First-principles data

According to r²SCAN, Nb₂FeSi₂ in Immm has a plasma energy of 3.30 eV, an RMS Fermi velocity of 3.54 ×10⁵ m/s, an interconnect figure of merit ρλ of 17.4 ×10⁻¹⁶ Ω m², a min. plasma freq. of 2.92 eV, a maximum plasma energy ħω_p of 3.53 eV and an electrical resistivity times electron mean free path (ρ·λ) for transport along the best axis of 15.4 ×10⁻¹⁶ Ω m².
At the r²SCAN level, Cd2Os2O7 in Fd-3m shows an average Cd Bader charge of 1.35 e, an average Os Bader charge of 2.42 e and an average O Bader charge of -1.08 e.
At the r²SCAN+rVV10 level, a 2D form of Ge₂SnF₈ in C2/m (2 layers) shows an energy of cleavage of 0.24 J/m².
According to r²SCAN with HSE06 band edges, F vacancy in BaCuSeF in P4/nmm has a number of unpaired electrons (q = +1) of 0.00 and a number of unpaired electrons (q = 0) of 1.
At the r²SCAN level, GdAgGe(112̄1) in P6̄2m (terminated by 2 Ge over 2 Gd) shows a vacuum work function of 3.94 eV.
At the r²SCAN level, CrNiRh in Imm2 shows a ρλ along the worst axis of 13.1 ×10⁻¹⁶ Ω m².
At the HSE06 level, sulvanite-type copper tantalum sulfide shows an electronic dielectric constant of 5.23, an index of refraction (n) of 2.29, an optical birefringence of 0.000, a R (below Eg) of 0.153 and an optical polarizability of 23.2 Å³ per formula unit. Experiment gives Cu3TaS4 (P-43m) a refractive index of 2.45 (film, at 477 nm, optical interference fringes).
According to r²SCAN, YZn₄ in I4/mmm has an imaginary dielectric function ε2 (interband only) at 0.5 eV of 48, an imaginary dielectric function ε2 (interband only) at 0.75 eV of 46, an imaginary dielectric function ε2 (interband only) at 1 eV of 29, an imaginary dielectric function ε2 (interband only) at 1.25 eV of 19, an imaginary dielectric function ε2 (interband only) at 1.5 eV of 11 and an imaginary dielectric function ε2 (interband only) at 2 eV of 6.9.
According to AM05, W₃Zn₂CdMg₆ in Fmmm has an electronic density of states near the Fermi level (within about 0.4 eV) of 0.819 states/eV per atom.
At the r²SCAN+rVV10 level, CrTeS in P3m1 shows a formation energy of -0.60 eV per atom.
At the r²SCAN+rVV10 level, the Mo(110)–Li₃PO₄(010) interface (remark: this method failed a lab check: a work of adhesion's change between two substrates) shows a work of interfacial separation per unit area of 0.730 J/m², a work of adhesion Wad (at most 2γ_metal) of 0.726 J/m² and an angle of contact of 142 °.
At the r²SCAN level, Fe5Pt3 in Cmmm shows a mean Fe Bader volume of 10.7 Å^3 and a mean Pt Bader volume of 18.3 Å^3.
According to MACE-MPA-0 (machine-learned potential), YLuTi₂N₂O₄ in C2 has a volume of 11.7 A^3/atom.
According to r²SCAN, B20 PtAl in P2₁3 has a high-frequency edge of the phonon DOS of 375 cm-1, an arithmetic mean of the phonon frequencies of 200 cm-1, a Debye temperature ΘD based on the mean phonon frequency ⟨ω⟩ of 384 K, a maximum phonon gap width Δω_max of 105 cm-1, a zero-point energy of 37.2 meV/atom and a specific isochoric heat capacity cv at T = 298 K of 0.205 J g⁻¹ K⁻¹.
At the MEAM (force field) level, PdAl in P2₁3 (+2% biaxial strain in the (001) plane) (remark: without LO-TO splitting) shows a highest-frequency Γ mode without LO–TO splitting of 317 cm-1.
At the r²SCAN level, CaTi₂O₅ in C2 shows an electron effective mass mn* (density of states) of 1.4 m_e, an effective DOS Nc (T = 300 K) of 4.2e+19 cm⁻³, a gap to the next-higher conduction band of 0.11 eV, a hole effective mass mh* of 6.3 m_e, a mh* (DOS) of 8.0 m_e and a NV (300 K) of 5.7e+20 cm⁻³.